| Formula | Space group | System | experiment | Theory | Remark | Result |
|---|---|---|---|---|---|---|
| Sc₄MoSi₃ (scandium molybdenum silicide) | #140 | - | - | r²SCAN | - | shear modulus G 55.9 GPa; elastic modulus 145 GPa; Poisson's ratio ν 0.29; ρ_calc 4.20 g/cm3; bulk modulus 116 GPa; A_U 0.95 |
| Th3P4-type La₃S₄ | - | - | a = 8.7 Å (diffraction), density = 5.44 g/cm³ (x-ray) | GGA-PBEsol | - | unit-cell edge length a 8.611 Å; ρ_calc 5.670 g/cm3; average nearest-neighbor distance 2.919 Å |
| zinc-blende InAs | F-43m | - | highest zone-centre phonon = 217 cm⁻¹ (at room temperature, by Raman scattering) | revPBE+D3 | without LO-TO splitting | ω_max(Γ) 213 cm-1 |
| GeV₄Te₈ | #216 | - | - | r2SCAN+rVV10 | - | first-neighbor distance r(Ge–Te) 2.67 Å; first-neighbor distance r(V–Te) 2.67 Å |
| LiH₂PO₄ | #33 | - | - | r²SCAN | - | lithium phonon band centre 416 cm-1; hydrogen phonon band centre 1615 cm-1; phosphorus phonon band centre 632 cm-1; oxygen phonon band centre 508 cm-1 |
| KCdCl₃ (potassium cadmium chloride) | #62 | - | - | r2SCAN+rVV10 | - | rms displacement of Cl along the a axis at 298 K 0.143 Å; RMS atomic displacement (Cl, b axis, 298 K) 0.134 Å; √⟨u_c²⟩ of Cl at 298 K 0.138 Å |
| CoCrS₃ (cobalt chromium sulfide) | #11 | at 300 K | - | r²SCAN | - | κ_L 12 W/m-K; lattice thermal conductivity κ_pure of isotopically pure material 12 W/m-K; lattice thermal conductivity at a grain size of 100 nm 7.2 W/m-K; thermal diffusivity of the lattice 5.4 mm²/s; heat capacity at constant volume (C_v) 2.21 MJ/(m³ K); heat-capacity-weighted anharmonic linewidth-to-frequency ratio in percent 0.72 |
| YPd₄P₂ (yttrium palladium phosphide) | #65 | - | - | r²SCAN | - | number of electrons in occupied 4d states per Y atom 2.0; occupied Y 4d band centre relative to E_F -3.45 eV; number of electrons in occupied 4d states per Pd atom 9.3; occupied Pd 4d band centre relative to E_F -3.40 eV; number of electrons in occupied 3p states per P atom 3.6; occupied P 3p band centre relative to E_F -5.21 eV |
| SrMgGe (strontium magnesium germanide) | #62 | - | - | r²SCAN | - | strontium phonon band centre 107 cm-1; magnesium phonon band centre 208 cm-1; germanium phonon band centre 128 cm-1 |
| Ge3SbSe6 | P21/m | - | - | r2SCAN+rVV10 | - | first-neighbor distance r(Ge–Se) 2.49 Å; first-neighbor distance r(Sb–Se) 2.64 Å |
| kaolinite (Al₂Si₂O₅(OH)₄) | - | - | - | r2SCAN+rVV10 | - | number of electrons in occupied 2p states per O atom 5.1; O 2p-band center vs. VBM (occupied states) -2.94 eV |
| antiperovskite Mg₃BiN | - | - | - | r²SCAN | - | shear modulus G 61.8 GPa; elastic modulus 148 GPa; Poisson's ratio ν 0.20; ρ_calc 5.79 g/cm3; bulk modulus 80.8 GPa; A_U 0.24 |